Calculated properties

Within PBEsol+DMFT, orthorhombic CoNi5Pd2 (No. 71) is found to have a largest long-lived d-shell local moment in the paramagnetic state of 1.398 μB, a maximum instantaneous local moment of a d shell of 1.802 μB and a quasi-particle mass in units of the bare band mass of 2.805.

Ba2IrCu (R3m) was studied in r2SCAN meta-GGA (remark: without LO-TO splitting), where its highest phonon wavenumber at q = 0 (without LO–TO splitting) equals 184 1/cm.

Within r2SCAN meta-GGA, a (10-10)-oriented hexagonal Ba5Mg18Si13 surface (No. 189) (terminated by Mg over MgSi) is found to have a WF of 3.3 eV.

Within r2SCAN meta-GGA, cubic Al2FeTi (No. 216) is found to have an atomic volume of 14 A^3/atom.

Within HSE06 hybrid DFT, monoclinic K4O4Os (No. 12) is found to have a computed band gap of 2.1 eV.

rhombohedral AsGa2N (No. 160) (P = 12 GPa) was studied in r2SCAN meta-GGA, where its ρ(300 K) equals 42 μΩ-cm.

monoclinic Ni2RhV2 (No. 12) was studied in r2SCAN meta-GGA, where its K0 equals 222 GPa.

A sheet of Hf3Zr2S9Te (Cm) (1 layer) was studied in rVV10, where its cleavage energy Ecl equals 0.3 J/m2.

Within r2SCAN+rVV10, cubic HfC(100)/triclinic Fe3Al2Si3(001) is found to have a shortest nearest-neighbour distance across the interface of 1.84 angstrom and a dipole potential step across the interface of -0.31 eV.

Pt2CuAl (P4/mmm) was studied in LDA (VWN), where its computed band gap equals 0.0 eV.

cubic Bi4O6Pd (No. 227) was studied in r2SCAN meta-GGA, where its mass density equals 8.90 g/cm3 and its cohesive energy per atom equals 3.77 eV per atom.

tetragonal Ag2GaInTe4 (No. 82) (T/K = 300) was studied in r2SCAN+rVV10, where its median heat-carrier MFP equals 70 nm, its median group velocity of heat-carrying phonons equals 1.5 km s⁻¹ and its median heat-carrier lifetime equals 52 ps.

MgSi23 (Pm-3n) (at 300 K) was studied in r2SCAN meta-GGA, where its 50% quantile of the κL-weighted phonon frequency distribution for a 100 nm grain size equals 125 1/cm and its 90% quantile of the κL-weighted phonon frequency distribution for a 100 nm grain size equals 274 1/cm.

Within r2SCAN meta-GGA, triclinic Au3CuGa (No. 2) is found to have an elastic stiffness C24 of -0.7 GPa, an elastic stiffness C25 of 1.6 GPa, an elastic stiffness C26 of 7.4 GPa, an elastic stiffness C34 of 1.6 GPa, an elastic stiffness C35 of 5.3 GPa and an elastic stiffness C36 of -2.2 GPa.

monoclinic Cl6MgSnTl2 (No. 14) was studied in r2SCAN+rVV10, where its principal EFG component Vzz at the Sn site equals -0.90 ×10²¹ V/m² and its EFG asymmetry parameter η at the Sn site equals 0.36.

Within r2SCAN meta-GGA, monoclinic CK2O7PY (No. 11) is found to have an electron occupation of the 3p subshell per phosphorus atom of 1.1, an occupied P 3p band center relative to the valence band maximum of -5.19 eV, an electron occupation of the 2p subshell per oxygen atom of 4.9 and an occupied O 2p band center relative to the valence band maximum of -2.75 eV.

Within r2SCAN meta-GGA, orthorhombic MgPt6Sc5 (No. 71) is found to have a DOS at the Fermi level of 0.47 per eV per atom.

Measurements on Fe2AlB2 (orthorhombic Fe2AlB2 type, Cmmm) find an ordered moment of 1.4 μB (for Fe, neutron powder diffraction). Fe2AlB2 (P4/mbm) was studied in r2SCAN meta-GGA, where its Fe atomic magnetic moment μ(Fe) equals 1.56 μB.

Within r2SCAN meta-GGA, orthorhombic AgAu6Pd (No. 38) is found to have a K0 of 150 GPa.

a (001)-oriented tetragonal CeGa6Ni surface (No. 123) (terminated by half a layer of Ce over Ga) was studied in r2SCAN meta-GGA, where its WF equals 3.4 eV.

Within TM, monoclinic C2NbTiW2 (No. 6) (remark: doubtful: it includes the strain energy of another functional's geometry) is found to have a heat of formation of -0.5 eV per atom.

ZrAgZnSn (Pmmm) was studied in r2SCAN meta-GGA, where its reflectance (λ = 450 nm) equals 50 %, its reflectance (λ = 550 nm) equals 52 %, its reflectance (λ = 633 nm) equals 49 % and its reflectance (λ = 650 nm) equals 48 %.

Within HSE06 hybrid DFT, orthorhombic AlMnSn (No. 62) (-0.8% biaxial strain parallel to (001)) is found to have a computed minimum direct band gap of 1.924 eV, an E_strained − E_unstrained of 1.127 meV/atom and an average in-plane stress (tensile positive) of -1.542 GPa.

rhombohedral NaO3Pa (No. 167) was studied in r2SCAN+rVV10, where its heat of formation equals -3.3 eV per atom.

a (11-1)-oriented monoclinic O4TiZr surface (No. 4) was studied in r2SCAN+rVV10, where its E_surf equals 1.3 J/m2.

hexagonal AsLi3 (No. 194) was studied in r2SCAN+U+rVV10, where its total magnetic moment per atom equals 0.0 μB/atom.

monoclinic Ni2PdSe6 (No. 12) was studied in r2SCAN+rVV10, where its principal EFG component Vzz at the Ni site equals 0.70 ×10²¹ V/m², its EFG asymmetry parameter η at the Ni site equals 0.51, its magnitude of CQ(Ni) equals 2.76 MHz and its highest Ni NQR frequency equals 1.44 MHz.

tetragonal Cs3H4KPt2 (No. 115) was studied in r2SCAN meta-GGA, where its min. optical phonon freq. at Γ (imag. as negative) equals 15.74 1/cm, its orientationally averaged electronic relative permittivity εr,∞ equals 3.345 and its n∞ (orientational average) equals 1.829.

Within r2SCAN meta-GGA, TiTa2Sn (P4/mmm) is found to have a Ti 3d projected DOS at the Fermi level (states/eV per Ti atom) of 1.18, a Ta 5d projected DOS at the Fermi level (states/eV per Ta atom) of 0.66, a Sn 5s projected DOS at the Fermi level (states/eV per Sn atom) of 0.004 and a Sn 5p projected DOS at the Fermi level (states/eV per Sn atom) of 0.14.

cubic Cl6Cs2NaW (No. 225) was studied in r2SCAN+U+rVV10, where its atomic volume equals 28 A^3/atom.

Be2InGa3Sn2As8 (P-4) was studied in Kwant, on bands from HSE06 with spin-orbit coupling, where its J_peak (forward tunnelling) equals 2.9 log₁₀ of A/cm², its tunneling resistance-area product (RA) at zero bias equals -4.6 log₁₀ of Ω cm² and its tunneling current density at 0.3 V reverse bias equals 4.9 log₁₀ of A/cm².

non-crystalline 73In2O3-27Ga2O3 (mol%) was studied in r2SCAN+rVV10 (remark: a learned potential made the glass), where its harmonic cV at 500 K equals 0.446 J g⁻¹ K⁻¹ and its harmonic cV at 600 K equals 0.459 J g⁻¹ K⁻¹.